Calculations on CrNp2Cl8 (C2/m) with r²SCAN+U+rVV10 yield an energy above hull of 58 meV/atom, a density of 4.77 g/cm³ and a formation energy with spin-orbit coupling of -2.047 eV/atom.

Calculations on BeAg2HfS4 (I-42m) with PET-MAD-S 1.6 (machine-learned potential) (remark: without LO-TO splitting) yield a highest zone-center phonon frequency of 488 cm⁻¹.

With r²SCAN+rVV10, we obtain for CIN (P4/nmm) a volume of 26.4 Å³ per atom.

With r²SCAN+rVV10, we obtain for Ag2PbNpBr8 (P-1) an energy above hull of 29 meV/atom, a cohesive energy of 3.24 eV/atom, a density of 5.71 g/cm³ and a formation energy with spin-orbit coupling of -1.030 eV/atom.

With r2SCAN, we obtain for Zr2Sb (P-62m) a states at Fermi level with spin-orbit coupling of 0.95 per eV per atom.

With r2SCAN, we obtain for Pt5TlSi (P4/mmm) a mean Bader charge (Pt) of -0.48 e, a mean Bader charge (Tl) of 0.71 e and a mean Bader charge (Si) of 1.70 e.

Calculations on Hf3Ru4Ga (Pmmm) with r2SCAN yield a colour CIELAB (L*) of 74, a colour CIELAB (a*) of 1, a colour CIELAB (b*) of -1 and a colour CIELAB (C*) of 1.

Calculations on Sr2RhSn2 (C2/m) with r2SCAN yield a states at the Fermi level per eV per atom of its element (Sr 4d) of 0.37, a states at the Fermi level per eV per atom of its element (Rh 4d) of 0.52, a states at the Fermi level per eV per atom of its element (Sn 5s) of 0.027 and a states at the Fermi level per eV per atom of its element (Sn 5p) of 0.51.

Calculations on BaY2O4 (Fd-3m) (absolute temperature 300 K) with r2SCAN yield a lattice thermal conductivity of 8.9 W/(m K), an isotopically pure lattice thermal conductivity of 8.9 W/(m K), a lattice thermal conductivity in 100 nm grains of 5.4 W/(m K), a lattice thermal diffusivity of 4.5 mm²/s, an isochoric heat capacity of 1.98 MJ/(m³ K) and a heat capacity weighted anharmonic linewidth percent of frequency of 2.0. In experiments on BaY2O4 (Pnma), the thermal conductivity is 3.9 W/(m K) (polycrystal, 88% dense, 298 K, laser flash with Neumann-Kopp heat capacity).

Calculations on Mg2HgZn2Te5 (R3m) (external pressure of 2 GPa) with HSE06 yield a lowest optical phonon at the zone centre (negative if imaginary) of 17.46 cm⁻¹.

With r²SCAN with spin–orbit coupling, we obtain for YNbN2 (P63/mmc) (remark: The undoped crystal's own electrons and holes change the coefficient by 10 μV/K or more up to 10¹⁸ per cm³ at 300 K, up to 10¹⁹ at 600 K and up to 10²⁰ at 900 K, and the second set's often at heavier doping and lower temperature too. Those values hang on the gap, and on giving electrons and holes the same relaxation time. r2SCAN usually makes a gap too narrow. HSE06 gives these bands a gap of 0.35 eV) a undoped Seebeck coefficient with scattering by density of states (300 K) of 160 μV/K, a undoped Seebeck coefficient with scattering by density of states (600 K) of 105 μV/K and a undoped Seebeck coefficient with scattering by density of states (900 K) of 80 μV/K.

With r2SCAN, we obtain for NbW4Mo5 (P4/mmm) an elastic constant (C11) of 504 GPa, an elastic constant (C12) of 169 GPa, an elastic constant (C13) of 171 GPa, an elastic constant (C33) of 497 GPa, an elastic constant (C44) of 112 GPa and an elastic constant (C66) of 114 GPa.

Calculations on Sr(IO3)2 (P-1) with r2SCAN yield an electron mass (at 9° from [1−10]) of 1.5 m_e, an electron mass (at 6° from [101]) of 2.5 m_e and an electron mass (at 18° from [11−1]) of 5.1 m_e.

With r²SCAN+rVV10, we obtain for ZrGeTe3Se (Cmc21) an electron mass within layers of 0.43 m_e, an electron density of states mass of 0.82 m_e, an effective density of conduction states at 300 K of 1.9e+19 per cm³, a distance to the next conduction band of 0.00 eV, a hole mass of 0.59 m_e and a hole mass within layers of 0.48 m_e.

With r2SCAN, we obtain for amorphous Zr78Si22 (remark: a learned potential made the glass) a density of 6.09 g/cm³.

With PBEsol, we obtain for LaSeF (R-3m) (remark: without LO-TO splitting) a highest zone-center phonon frequency of 365 cm⁻¹.

Calculations on a (10-11) slab of Ti2Au2C (R-3m) (thickness t = 10.5 Å) with AM05 yield a work function of 3.44 eV.

With r2SCAN, we obtain for Th4NiBC2 (Amm2) a formation energy of -0.36 eV per atom.

Calculations on LiNaNb2Se6 (Pmm2) with PBEsol yield a calculated band gap of 0.00 eV.

Calculations on C18H10Cl2N2O2 (P-1) with r²SCAN+rVV10 yield a bulk over shear modulus of 2.14, a longitudinal sound speed of 4.16 km/s, a transverse sound speed of 2.23 km/s, a mean sound speed of 2.50 km/s, a Debye temperature of 343 K and a minimum lattice thermal conductivity of 1.0 W/(m K).

With r2SCAN, we obtain for AuBe (Cmcm) a density of 13.36 g/cm³, a cohesive energy of 3.70 eV/atom and a states at Fermi level of 0.23 per eV per atom.

With r²SCAN+U, we obtain for Sm4Mo4O11 (Pbam) (remark: 4f levels left out) an energy above hull of 154 meV/atom, a density of 7.55 g/cm³ and a net moment without 4f moments of 0.00 μB per formula unit.

With PET-MAD-S 1.6 (machine-learned potential), we obtain for Ta2ZrTiN4 (Cmmm) (remark: without LO-TO splitting) a highest zone-center phonon frequency of 542 cm⁻¹.

With r2SCAN, we obtain for Co7Ge3 (C2/m) a shear modulus of 73.0 GPa, a Young's modulus of 194 GPa, a Poisson ratio of 0.33, a density of 9.09 g/cm³, a hydrostatic bulk modulus of 190 GPa and a universal anisotropy index of 0.84.

With r2SCAN, we obtain for 5H-CaAlSi a mean phonon frequency (Ca) of 161 cm-1, a mean phonon frequency (Al) of 252 cm-1 and a mean phonon frequency (Si) of 253 cm-1.

With r2SCAN, we obtain for Ti5Si (P-62m) an electrons per atom (filled shells, Ti 3d) of 3.0, a band centre from the Fermi level (filled shells, Ti 3d) of -1.48 eV, an electrons per atom (filled shells, Si 3p) of 3.2 and a band centre from the Fermi level (filled shells, Si 3p) of -3.46 eV.

Calculations on Y2Be2SiO7 (P-421m) with LDA yield a bulk modulus of 180 GPa.

Calculations on KCu4Se3 (P4/mmm) with the RPA on formation and cohesion (on r²SCAN's orbitals) yield a formation energy by the RPA of -0.48 eV per atom.

With r²SCAN+rVV10, we obtain for an In (101) [I4/mmm]/CuSe2 (010) [Pnnm] junction, fit 2 a work of separation of 1.19 J/m², a shortest distance across of 2.55 Å and a contact potential of -1.20 eV.

With HSE06, on the structure from r²SCAN+U, we obtain for MnTaNbO6 (P21212) an electronic permittivity of 4.62.

With r²SCAN+rVV10 and HSE06, we obtain for AgV2F12 (P-1) a highest polar longitudinal frequency of 825 cm-1.

With r2SCAN, we obtain for Ti2CoNiPt2Al2 (P-4m2) a mean Bader basin volume (Ti) of 9.2 Å³, a mean Bader basin volume (Co) of 14.7 Å³, a mean Bader basin volume (Ni) of 14.8 Å³, a mean Bader basin volume (Pt) of 25.5 Å³ and a mean Bader basin volume (Al) of 6.3 Å³.